DFT results

Task: estimate the r²SCAN result for B1 Pt3 (P6322).
Answer: lattice constant a 5.045 Å and c lattice constant 4.972 Å

Task: estimate the r²SCAN result for Sr2Ru4Ge2AsP (Amm2).
Answer: lattice constant a 5.961 Å, cell length b 5.958 Å, c lattice constant 10.62 Å, crystallographic density Dx 7.311 g/cm3, mean NN distance 2.540 Å and mean nearest-neighbour (NN) distance of strontium for a coordination number of 22 3.560 Å

Task: estimate the r²SCAN result for a Cd-on-Zn substitution (Cd_Zn) (8-fold site) in Ca2 Ga4 Sn1 Zn3 (C222) (1-in-9 replacement).
Answer: lattice constant a 5.999 Å, cell length b 6.018 Å, c lattice constant 11.23 Å, average of the 8 shortest interatomic distances from the doping site 2.924 Å and ΔV/V (per-atom volumes) 1.638 %

Q: What does GGA-PBE give for akimotoite (MgSiO3) (R-3)?
A: The lattice constant a is 4.783 Å and the c lattice constant is 13.723 Å.
As measured, it has a = 4.729, c = 13.559 Å (diffraction).

Task: estimate the r²SCAN result for O1 Ti2 Zr1 (Cmmm).
Answer: lattice constant a 4.665 Å, cell length b 8.399 Å, c lattice constant 3.023 Å, crystallographic density Dx 5.692 g/cm3 and mean NN distance 2.145 Å

Q: What does LAK give for Ga1 Pd1 (P213)?
A: The lattice constant a is 5.001 Å.
Experiment gives it a = 4.88 Å (FeSi type (B20)).

Q: What does HSE06 give for Ca4 Cl1 I1 N2 (P-6m2) (4 GPa)?
A: The lattice constant a is 3.658 Å, the c lattice constant is 13.59 Å, the crystallographic density Dx is 3.698 g/cm3, the mean NN distance is 2.583 Å, the smallest first-neighbour distance of calcium is 2.425 Å and the largest Ca–ligand distance in the first coordination shell is 2.427 Å.

Q: What does GGA-PBEsol give for Br6 K2 Pt1 (P4/mnc)?
A: The lattice constant a is 7.048 Å, the c lattice constant is 10.74 Å, the crystallographic density Dx is 4.687 g/cm3, the mean NN distance is 2.677 Å, the smallest first-neighbour distance of bromine is 2.473 Å and the largest Br–ligand distance in the first coordination shell is 2.475 Å.
In the lab, Br6 K2 Pt1 (Fm-3m) shows a density of 4.66 g/cm³.

Task: estimate the r²SCAN result for Zr4CN (Cmmm).
Answer: lattice constant a 7.702 Å, cell length b 7.731 Å, c lattice constant 3.355 Å, crystallographic density Dx 6.500 g/cm3, mean NN distance 2.288 Å and mean nearest-neighbour (NN) distance of zirconium for a coordination number of 3 2.294 Å

Task: estimate the r2SCAN+D3(BJ) result for Br1 Cl1 I4 Zr2 (Pm) (3 GPa).
Answer: lattice constant a 6.759 Å, cell length b 6.291 Å, c lattice constant 6.720 Å, crystallographic density Dx 5.331 g/cm3, mean NN distance 2.726 Å and smallest first-neighbour distance of iodine 2.855 Å

Q: What does r²SCAN give for a Mn-on-vanadium substitution (Mn_V) (site 1 of 4) in C4 Hf1 Nb1 V2 (R3m) (with 8.33% manganese)?
A: The lattice constant a is 3.101 Å, the c lattice constant is 59.87 Å, the average of the 6 shortest interatomic distances from the doping site is 2.117 Å and the ΔV/V (per-atom volumes) is 0.009 %.

Task: estimate the r²SCAN result for In1 Mg4 Pd3 (P4/mmm).
Answer: lattice constant a 4.464 Å and c lattice constant 6.864 Å